Computed values

We ran hybrid DFT (HSE06) on two-layer pseudowollastonite (CaSiO₃) (under biaxial strain of +2% in the (001) plane) and found that its calculated smallest direct gap is 6.460 eV. We ran hybrid DFT (HSE06) on CdInAlSe₃Te (space group P1) ([100] axis strained uniaxially by +2.4%) and found that its calculated smallest direct gap is 2.140 eV. When Sr₂SbSnP (space group P2₁/m) (using the Sr₂SbSnAs cell parameters) is calculated with GW (G0W0@r2SCAN), the calculated smallest direct gap is 1.354 eV. When the rubidium sodium zinc phosphide RbNaZn₂P₂ (space group P3̄m1) is calculated with hybrid DFT (HSE06), the calculated smallest direct gap is 1.589 eV. When ilmenite-type CaSnO₃ is calculated with DFT (LDA), the calculated smallest direct gap is 3.417 eV. When the magnesium zinc sulfide MgZnS₂ (space group R3m) is calculated with PBEsol+D3, the calculated smallest direct gap is 2.328 eV. We ran rev-vdW-DF2 on BaB₂HfO₆ (space group R3̄) (+2% [112̄0] uniaxial strain, lateral dimensions fixed) and found that its calculated smallest direct gap is 4.663 eV. We ran DFT (r2SCAN) on YSeO₃F(0 0 1) (space group P2₁/c) (7.0 Å thick layer) and found that its calculated smallest direct gap is 5.094 eV. We ran evGW0@r2SCAN on GaAl₅PAs₅ (space group P3m1) ((0001) plane strained biaxially by +2.4%, remaining dimensions unchanged) and found that its calculated smallest direct gap is 2.074 eV. We ran hybrid DFT (HSE06) on MgHf2O5 (space group Cmcm) and found that its calculated smallest direct gap is 6.450 eV. When MgGeN₂ (space group I4̄2d) (under biaxial strain of -1.2% in the (110) plane) is calculated with AK13, the calculated smallest direct gap is 3.879 eV. In the lab, MgGeN2 (Pna21) shows a band gap of 4.28 eV (film, optical transmittance). We ran RS-DDH on 4H-SiC (space group P6₃mc) (under +3% shear between [0001] and [11̄00]) and found that its calculated smallest direct gap is 4.420 eV. When unstrained SiC (3C, F-43m) is measured, the smallest direct gap is 6.0 eV (298 K).